Within GGA-PBEsol, rock-salt zirconium nitride (Fm-3m, no. 225) is found to have a V/N of 11.8 Å3/atom. In experiments on it, the volume is 11.99 Å³/atom (diffraction).

Neutral Al on the Sb site (Al_Sb) in rhombohedral ordered In0.5Al0.5P0.5Sb0.5 (R3m, no. 160) (28-atom supercell, elemental reference states) was studied in rSCAN (remark: doubtful: it includes the strain energy of another functional's geometry), where its defect formation enthalpy ΔH_f equals 0.05 eV.

Within GGA-PBEsol, ZnCdTe2 (P-4m2) is found to have a bulk modulus K of 46 GPa.

rhombohedral Ti2WB6 (R-3m, no. 166) was studied in r²SCAN, where its crystallographic density D_x equals 7.47 g/cm3, its signed distance to the hull of all other phases (positive above) equals 37 meV/atom, its cohesion energy equals 6.87 eV atom⁻¹ and its DOS at the Fermi level equals 0.25 per eV per atom.

Within PET-OMAD-S (machine-learned potential), Pt2Ge3 (P-3m1) (remark: without LO-TO splitting) is found to have a maximum zone-center phonon frequency (no LO-TO splitting) of 192 1/cm.

A sheet of 3R-MoSe2 (R3m) (2 layers) was studied in rev-vdW-DF2, where its cleavage energy equals 0.39 J m-2.

NbSe2 (P63/mmc) was studied in optB88-vdW, where its calculated band gap equals 0.00 eV. As measured, NbSe2 (P63/mmc) has a band gap of 0 eV (a metal, no gap).

Ta2AlC MAX phase was studied in r²SCAN, where its room-temperature resistivity equals 13.3 μΩ-cm. In experiments on it, the resistivity is 23 μΩ cm (273 K).

Within GFN1-xTB (tight binding), copper (Cu) (biaxially strained by +1.6% in the (001) plane) is found to have an energy relative to the unstrained structure of 0.810 meV/atom and a ⟨σ_∥⟩ (tension positive) of 0.539 GPa.

monoclinic ordered Ga0.75Al0.25As (Cm, no. 8) (uniaxially strained by +1.5% along [001]) was studied in GGA-PBE, where its calculated direct band gap equals 0.601 eV. In the lab, Ga0.75Al0.25As (alloy, F-43m) shows a band gap of 1.81 eV (film, 300 K, direct, reflectivity).

H3PO2 (Cmc21) was studied in r²SCAN+rVV10, where its crystallographic density D_x equals 1.58 g/cm3, its signed distance to the hull of all other phases (positive above) equals 81 meV/atom and its cohesion energy equals 3.73 eV atom⁻¹. Experiment gives H3PO2 (phase not stated) a density of 1.493 g/cm³ (292 K).

orthorhombic ordered SnSe0.5S0.5 (Pmc21, no. 26) was studied in HSE, where its calculated smallest direct gap equals 1.55 eV, its calculated energy gap including spin-orbit interaction equals 1.00 eV, its crystallographic density D_x equals 5.43 g/cm3 and its signed distance to the hull of all other phases (positive above) equals 5 meV/atom.

Within HSE, rhombohedral ZnIn2S4 (R3m) is found to have a calculated smallest direct gap of 1.10 eV. Experimentally, it has an optical gap of 2.99 eV (from a fit that assumes a direct allowed transition, at 91 K, by optical absorption, on a single crystal).

orthorhombic K2PdP2 (Cmcm, no. 63) was studied in HSE, where its calculated band gap equals 1.78 eV.

monoclinic Fe2Ge3As3 (C2, no. 5) was studied in r²SCAN, where its crystallographic density D_x equals 5.48 g/cm3, its signed distance to the hull of all other phases (positive above) equals 198 meV/atom and its cohesion energy equals 3.58 eV atom⁻¹.

The (11-20) surface plane of trigonal barium antimonate (BaSb2O6) (P-31m, no. 162) (film thickness 10.8 Å) was studied in PBE0@PBE, where its calculated direct band gap equals 4.629 eV.

CaNi2As2 (I4/mmm) was studied in GGA-PBEsol, where its crystallographic density D_x equals 6.362 g/cm3, its mean nearest-neighbour distance equals 2.493 Å, its unit-cell edge length a equals 4.036 Å, its c-axis length equals 9.847 Å and its Ni-site bond length averaged over the 4 nearest neighbours equals 2.332 Å. Experiment gives it a = 4.055, c = 9.921 Å (collapsed-tetragonal ThCr2Si2-type, single crystal, 300 K, single-crystal XRD).

Co2O3 (P-1) was studied in r²SCAN+U, where its E_form equals -1.08 eV atom⁻¹.

Within GGA-PBEsol, cubic Cs2LiAlCl6 (Fm-3m, no. 225) is found to have a V/N of 24.8 Å3/atom.

Within PET-OMAD-S (machine-learned potential), B1 cesium fluoride is found to have a modulus of rigidity (Hill average) of 11.07 GPa, a Young's modulus (Voigt–Reuss–Hill average) of 29.07 GPa, an elastic stiffness coefficient c11 of 47.88 GPa, an elastic stiffness coefficient c12 of 14.83 GPa, an elastic stiffness coefficient c44 of 8.42 GPa and a Voigt-Reuss-Hill Poisson ratio ν_VRH of 0.313. Experimentally, it has a shear modulus of 9.61 GPa (NaCl structure, polycrystal, 298 K, Voigt-Reuss-Hill average of single-crystal constants, from single-crystal elastic constants), a Young's modulus of 25.41 GPa (NaCl structure, polycrystal, 298 K, Voigt-Reuss-Hill average of single-crystal constants, from single-crystal elastic constants), a C11 of 50.8 GPa (300 K), a C12 of 13.8 GPa (NaCl structure, single crystal, 298 K, adiabatic, ultrasonic), a C44 of 8 GPa (rocksalt, 298 K, room-temperature data) and a Poisson's ratio of 0.323 (NaCl structure, polycrystal, 298 K, Voigt-Reuss-Hill average of single-crystal constants, from single-crystal elastic constants).

Li2GeI4 (Fmm2) was studied in HSE, where its calculated band gap equals 1.96 eV.

Within r²SCAN+rVV10, orthorhombic Na2SrSbH (Pmma, no. 51) is found to have an average effective mass of the heavier carrier of 0.52 m_e and an electron vs. hole anisotropy contrast of 16.5.

Within GGA-PBEsol, tungsten (W) is found to have a V/N of 15.7 Å3/atom. Measurements on W (Im-3m) find a volume of 15.85 Å³/atom (diffraction).

Ag2InGa (P4/mmm) (on the lattice of Ag2InSn) was studied in r²SCAN+rVV10+SOC, where its calculated band gap equals 0.00 eV.